formula; symmetry; system; theory; remark; result; experiment
KAcTiS4; P21/m; -; r2SCAN+rVV10; -; "average Bader volume of K 21.9 Å³; average Bader volume of Ac 24.5 Å³; average Bader volume of Ti 9.9 Å³; average Bader volume of S 34.2 Å³"; -
Sr2MgAs2; Cmc21; -; r2SCAN+rVV10; -; "electron DOS mass m_de 0.49 m0; effective density of states in the conduction band at 300 K 8.6e+18 cm⁻³; ΔE to next CB 0.55 eV; effective mass of a hole (m*_h) 0.98 m0; density-of-states mass m_d* for holes 0.99 m0; 300 K effective density of valence-band states N_V 2.5e+19 cm⁻³"; -
W2Ni3Si Laves phase; -; -; r2SCAN meta-GGA; -; "450 nm reflectance 53 %; 550 nm reflectance 55 %; 633 nm reflectance 57 %; 650 nm reflectance 57 %"; -
AgSnAsTe3; P21/m; conduction electrons; HSE06+SOC; -; "thermopower S with 1e+18 carriers/cm³ at 600 K -405 uV/K; thermopower S with 1e+19 carriers/cm³ at 600 K -404 uV/K; thermopower S with 1e+20 carriers/cm³ at 600 K -218 uV/K; thermopower S with 1e+21 carriers/cm³ at 600 K -72 uV/K"; -
Ti6AuSb; Pm-3; -; r2SCAN meta-GGA; -; D(E_F) 0.71 per eV per atom; -
C20H18N2O6; P-1; -; r2SCAN+rVV10; -; "modulus of rigidity 7.2 GPa; Young's modulus (Y) 18.5 GPa; Poisson's ratio ν 0.29; ρ 1.56 g/cm^3; bulk modulus (K) 13.4 GPa; elastic anisotropy (universal index) 5.8"; -
C20H14O2S2; C2/c; -; r2SCAN+rVV10; -; "C–H nearest-neighbor distance 1.08 angstrom; C–O nearest-neighbor distance 1.25 angstrom; nearest-neighbour spacing d(C–C) 1.35 angstrom; C–S nearest-neighbor distance 1.72 angstrom"; -
K2CuAuI6; I4/mmm; -; PET-OMAD-S (machine-learned potential); without LO-TO splitting; highest Γ-point phonon frequency 258 1/cm; -
InTi3Se6; R-3; -; r2SCAN meta-GGA; -; "unscreened plasma frequency 2.1 eV; ⟨v_F²⟩^(1/2) 0.33 ×10⁶ m/s; density of states at the Fermi level for both spins 0.43 per eV per atom; λ_ep 0.35; transport EPC parameter 0.54; phonon energy ħω where cumulative λ_tr(ω) reaches λ_tr/2 16 meV"; -
Mg3Rh3Sb; R-3m; -; r2SCAN meta-GGA; -; "average Bader volume of Mg 5.9 Å³; average Bader volume of Rh 26.1 Å³; average Bader volume of Sb 23.5 Å³"; -
Zn4P6N12Se; I-43m; -; r2SCAN meta-GGA; signs depend on the cell's orientation; piezoelectric modulus e14 0.12 C/m²; -
Mo2GeB2; P4/mbm; -; r2SCAN meta-GGA; -; volume per atom 11.0 A^3/atom; -
Ba2SmInSe5; Cmc21; -; vdW-DF2; -; volume per atom 33.5 A^3/atom; volume 29.67 Å³/atom (153 K, diffraction)
Ba2TmRuO6; Fm-3m; -; r2SCAN and HSE06; -; highest polar longitudinal optical phonon frequency 716 1/cm; -
CoPd5Se12; C2/m; -; r2SCAN+rVV10; -; "average Bader volume of Co 10.3 Å³; average Bader volume of Pd 15.5 Å³; average Bader volume of Se 23.4 Å³"; -
Sr2Mn3Bi2O2; I4/mmm; (001) slab, Sr-terminated, with MnO2 beneath; r2SCAN meta-GGA; -; WF 2.71 eV; -
SrCu2O4; I41/a; hydrogen interstitial defect (H_i); r2SCAN with HSE06 band edges; -; "no. of unpaired e⁻ (charge +1) 0.00; no. of unpaired e⁻ (charge 0) 1"; -
Zr4RhCo; I422; -; PBEsol+DMFT; -; "largest paramagnetic-state d-shell local moment at long times 0.201 μ_B; largest instantaneous d-shell magnetic moment 1.458 μ_B; m*/m_band 1.084"; -
AgInSeS; Cc; -; r2SCAN+rVV10; -; "percentage change in lattice constant a for a volume change of 1% 0.34; percent change in lattice parameter b per 1% change in volume 0.25; percent change in lattice parameter c per 1% change in volume 0.32"; -
C15 CaAl2; Fd-3m; -; optB86b-vdW; -; "elastic stiffness constant C33 117 GPa; elastic stiffness constant C44 41.8 GPa; elastic stiffness constant C66 41.8 GPa"; -
CsZnInCl6; P312; -; optPBE-vdW; -; calculated smallest valence-to-conduction band gap at the same k-point 3.514 eV; -
Fm-3m LaMg3(110) on P-4m2 HgCdTe2(112) [zincblende (110)]; -; -; r2SCAN+rVV10 with HSE06 band edges; this method failed a lab check: a barrier's change between two metals on one substrate; "φ_Bn -0.51 eV; φ_Bp 0.94 eV"; -
Ir2Rh; I4/mmm; (110) slab, 9.5 Å film; r2SCAN meta-GGA; -; calculated band gap 0.00 eV; -
glassy NiTi (atomic ratio Ni:Ti = 65:35); -; -; r2SCAN meta-GGA; "a learned potential made the glass; some cells are partly ordered"; Kubo-Greenwood dc resistivity at T = 300 K 188 μΩ-cm; -
YCo2Ni; R-3m; -; r2SCAN meta-GGA; -; "Drude plasma energy ħΩ_p 2.09 eV; v_F,rms 2.23 ×10⁵ m/s; product of resistivity and mean free path 28.1 ×10⁻¹⁶ Ω m²; minimum plasma frequency 1.11 eV; highest plasma frequency ω_p in any direction 2.44 eV; ρ_0λ along the best axis 21.4 ×10⁻¹⁶ Ω m²"; -
Rb2CoPt2Se4; C2/m; -; r2SCAN+rVV10; -; "Rb 4p orbital occupancy per atom 6.0; occupied Rb 4p band center relative to the valence band maximum -11.79 eV; Co 3d orbital occupancy per atom 7.8; occupied Co 3d band center relative to the valence band maximum -1.61 eV; Pt 5d orbital occupancy per atom 8.8; occupied Pt 5d band center relative to the valence band maximum -3.09 eV"; -
Cd3HgSb4As3P; R3m; -; MACE-MPA-0 (machine-learned potential); -; B_0 20 GPa; -
C18H10FeN4; P-1; -; r2SCAN+rVV10; -; "C–H nearest-neighbor distance 1.08 angstrom; C–N nearest-neighbor distance 1.16 angstrom; nearest-neighbour spacing d(C–C) 1.36 angstrom; Fe–C nearest-neighbor distance 2.01 angstrom"; -
TaVGe; P4/nmm; -; r2SCAN meta-GGA; -; "interband ε_2 at 3 eV 18; interband ε_2 at 5 eV 8.4"; -
Ba35GdGe16O4; Pm; -; r2SCAN meta-GGA; -; calculated band gap 0.17 eV; -
TiSi4TaC6; P3m1; +2.4% biaxial strain in the (10-10) plane; DFT-LDA; doubtful: the average over energy may be far from the value at the Fermi level itself, and can even change the other way; electronic density of states near the Fermi level (within about 0.4 eV) 0.193 states/eV per atom; -
film of Ir(100) on MgO(100); -; -; r2SCAN+rVV10; this method failed a lab check: work of separation; work of separation per unit area 1.09 J/m^2; -